Simulation summary

When CaCu₃Ge₂O₁₂Rh₂ in Pn3̄ is calculated with DFT (r2SCAN), the atomic volume is 9.7 Å³/atom. When HoK₃Se₆Y₂ in C2/m is calculated with r²SCAN+rVV10, the atomic volume is 28.4 Å³/atom. When Pt₂S₈VZr in P3m1 is calculated with rev-vdW-DF2, the atomic volume is 19.1 Å³/atom. We ran N12 on B₂NP in P3m1 (under biaxial strain of +2% in the (101̄0) plane) and found that its atomic volume is 8.8 Å³/atom. We ran optB88-vdW on Cs4Ag2PAs in Amm2 and found that its atomic volume is 35.5 Å³/atom. When HfInPd₂ in P4/mmm is calculated with SCAN, the atomic volume is 17.3 Å³/atom. We ran PET-OMat-S+D3(BJ) (machine-learned potential) on C₈H₆Se₂ in P2₁/c (at 1.5 GPa) and found that its atomic volume is 10.9 Å³/atom. When Ge₂SbSc₅ in I4/mcm is calculated with DFT (r2SCAN), the atomic volume is 21.2 Å³/atom. We ran DFT (r2SCAN) on Au₂Cu₃La in P6/mmm and found that its atomic volume is 17.9 Å³/atom. When CsBiZnTe3 in Cmcm is calculated with r²SCAN+rVV10, the atomic volume is 36.3 Å³/atom. We ran hybrid DFT (HSE06) on Ag₂BaP₂Sr in P3̄m1 and found that its atomic volume is 24.8 Å³/atom. When La3Pd15Bi2 in P63/mmc is calculated with DFT (r2SCAN), the atomic volume is 18.1 Å³/atom. We ran DFT (r2SCAN) on EuH₃Pd in Pm3̄m and found that its atomic volume is 10.9 Å³/atom. As measured, it has a volume of 10.98 Å³/atom (diffraction). When AlSeTi in P4/nmm is calculated with optB88-vdW, the atomic volume is 17.7 Å³/atom. We ran DFT (r2SCAN) on MoRe2Os5C2 in P-6m2 and found that its atomic volume is 12.6 Å³/atom. When HfN₄Sc₃Ti in C2/m is calculated with DFT (r2SCAN), the atomic volume is 12.4 Å³/atom.